Computed values

AcCrTeO6 (P312) was studied in hybrid DFT (HSE06), where its calculated smallest direct band-gap energy Eg,dir equals 4.17 eV and its calculated Eg^SOC equals 4.10 eV.

Within DFT (r2SCAN), Pd3 Zn1 (I4/mmm, tetragonal) is found to have a G-modulus of 41 GPa and a Young's modulus (Y) of 114 GPa.

Mo1 O6 Sn3 (P6322, hexagonal) was studied in r2SCAN+rVV10, where its maximum on-site magnetic moment equals 1.07 μB, its magnetisation μ0M equals 0.00 T and its energy of the lowest non-ferromagnetic order relative to the ferromagnetic state equals -15 meV per magnetic atom.

Within DFT (r2SCAN), Bi1 Ca1 O6 Ta1 (P-31c, trigonal) is found to have an in-plane electron effective mass m*ab of 0.52 m0 and an electron effective mass me* along the c direction of 11 m0.

Within DFT (r2SCAN), GdCuO2 (P63/mmc) is found to have an elastic constant C11 of 181 GPa, an elastic constant C12 of 69.2 GPa, an elastic constant C13 of 91.7 GPa, an elastic constant C33 of 265 GPa and an elastic constant C44 of 12.2 GPa.

Within hybrid DFT (HSE06), a neutral vacancy on the nitrogen sublattice (next to 1 Al and 5 Sc) in ordered Sc0.5In0.375Al0.125N (Pm, monoclinic) (32-atom cell, from the pure elements) (remark: doubtful: it includes the strain energy of another functional's geometry) is found to have an E_f of 4.4 eV.

Within DFT (r2SCAN), ScNiPdZn (F-43m) is found to have an elastic constant C11 of 139 GPa, an elastic constant C12 of 134 GPa and an elastic constant C44 of 57.0 GPa.

Ga1 Ir1 (Pnma, orthorhombic) was studied in DFT (PBEsol), where its volume equals 15 Å^3/atom. When Ga1 Ir1 (Pm-3m) is measured, the volume is 13.55 Å³/atom (diffraction).

Within hybrid DFT (HSE06), a (10-10)-oriented In3 Ni1 Pd1 surface (P-3m1, trigonal) (7.7 Å film) is found to have a calculated bandgap energy of 0.0 eV.

Ba1 O5 Sr1 Y2 (Cm, monoclinic) was studied in DFT (r2SCAN) (remark: doubtful), where its reciprocal of the direction-averaged inverse hole effective mass equals 1.450 m0.

Within DFT (r2SCAN), Er4 F1 Na5 O16 Si4 (I-4, tetragonal) is found to have an average phonon frequency of the Na atoms of 179 cm-1, an average phonon frequency of the Er atoms of 141 cm-1, an average phonon frequency of the Si atoms of 604 cm-1, an average phonon frequency of the O atoms of 475 cm-1 and an average phonon frequency of the F atoms of 271 cm-1.

Within DFT (PBEsol), Ga1 In1 Mg3 O6 (R3m, rhombohedral) is found to have a static k value of 9.

Within PET-OMat-S (machine-learned potential), Fe1 Ga1 Mn1 V1 (F-43m, cubic) (+3.6% uniaxial strain along [111], other dimensions held) is found to have a strain energy of 15.39 meV/atom and a σ (uniaxial, tension positive) of 10.90 GPa.

RbLiTcBr6 (P-31c) was studied in r2SCAN+rVV10, where its main component Vzz of the EFG tensor at Br equals 32.9 ×10²¹ V/m², its ηQ(Br) equals 0.13, its magnitude of CQ(Br) equals 246 MHz and its highest nuclear quadrupole resonance frequency of bromine equals 123 MHz.

Within PET-MAD-S 1.6 (machine-learned potential), Ag1 Au4 Pd1 Sn2 (Pmm2, orthorhombic) is found to have a volume of 19 Å^3/atom.

Cl6 Ti1 U1 (C2/m, monoclinic) was studied in r2SCAN+U+rVV10, where its largest on-site spin moment (sphere-integrated) equals 2.14 μB.

ordered Mg0.5Zn0.5Se0.5S0.5 (P3m1, trigonal) was studied in DFT (r2SCAN), where its powder SHG coefficient equals 4.93 pm/V, its maximum SHG coefficient d for parallel pump and harmonic polarizations equals 7.37 pm/V and its Miller's ratio equals 0.085 pm/V.

Ga1 Nb1 O8 Sr4 (P21/c, monoclinic) was studied in hybrid DFT (HSE06), where its calculated smallest direct band-gap energy Eg,dir equals 4.77 eV and its calculated Eg^SOC equals 4.75 eV.

Within hybrid DFT (HSE06), a (010)-oriented ordered InP0.8Sb0.2 surface (Cm, monoclinic) (4.2 Å film) is found to have an average distance from each atom to its closest neighbor of 2.518 Å, a slab thickness between the outermost nuclei of 3.551 Å and a shortest nearest-neighbor distance of 2.482 Å.

Within DFT (r2SCAN), Al1 Ca3 Ge2 (Pnma, orthorhombic) is found to have a heat of formation of -0.6 eV/atom.

FeRh4IrPt2 (P2/m) was studied in DFT (r2SCAN), where its magnetic moment per atom equals 0.0 Bohr magnetons per atom.

Within DFT (r2SCAN), In3 Pd4 Sb1 Sr2 (P-4m2, tetragonal) is found to have a magnitude of CQ(Sb) of 177 MHz and a highest nuclear quadrupole resonance frequency of antimony of 53.0 MHz.

Within r2SCAN+rVV10, Bi2 Cu1 Sc1 Se5 (Cmc21, orthorhombic) is found to have a volume of 25 Å^3/atom.

Holes in eulytite-type bismuth germanate was studied in r2SCAN with spin–orbit coupling, where its S (900 K, doping 1e+18 cm⁻³) equals 780 μV K⁻¹, its S (900 K, doping 1e+19 cm⁻³) equals 582 μV K⁻¹, its S (900 K, doping 1e+20 cm⁻³) equals 384 μV K⁻¹ and its S (900 K, doping 1e+21 cm⁻³) equals 186 μV K⁻¹.

Within GFN1-xTB (tight binding), wurtzite boron phosphide (+1.6% uniaxial strain along [11-20]) is found to have a lowest zone-centre optic mode frequency (negative when imaginary) of 190.6 cm-1.

Within r2SCAN with HSE06's shift, Ge11Sb31Se25S33 glass (at.%) (remark: a learned potential made the glass) is found to have a real part of the refractive index at 1550 nm of 2.898.

Ag1 Cu1 Hg1 S4 Si1 (I-4, tetragonal) was studied in DFT (r2SCAN), where its heat of formation equals -0.5 eV/atom.

Within PBEsol+D3, cinnabar (HgS) (P3221) (+1.6% biaxial strain in the (11-20) plane) is found to have a strain energy of 3.686 meV/atom and an average in-plane stress (σxx + σyy)/2 (tensile > 0) of 1.796 GPa.

Within DFT (r2SCAN), AgAu5Zn4 (C2/m) is found to have a volume of 16 Å^3/atom.

A vacancy on the oxygen sublattice in Ca3 O1 Si1 (Pnma, orthorhombic) (in the growth that favours it most) was studied in r2SCAN with HSE06 band edges (remark: further charges may be stable), where its formation energy at the VBM for charge state +1 equals 0.67 eV and its formation energy at the VBM for charge state 0 equals 0.79 eV.

Within DFT (r2SCAN), Cu1 Ni14 Ti1 (P4/mmm, tetragonal) is found to have a heat of formation of -0.1 eV/atom.

Within DFT (PBEsol), AlNiP (P-6m2) is found to have a calculated bandgap energy of 0.0 eV.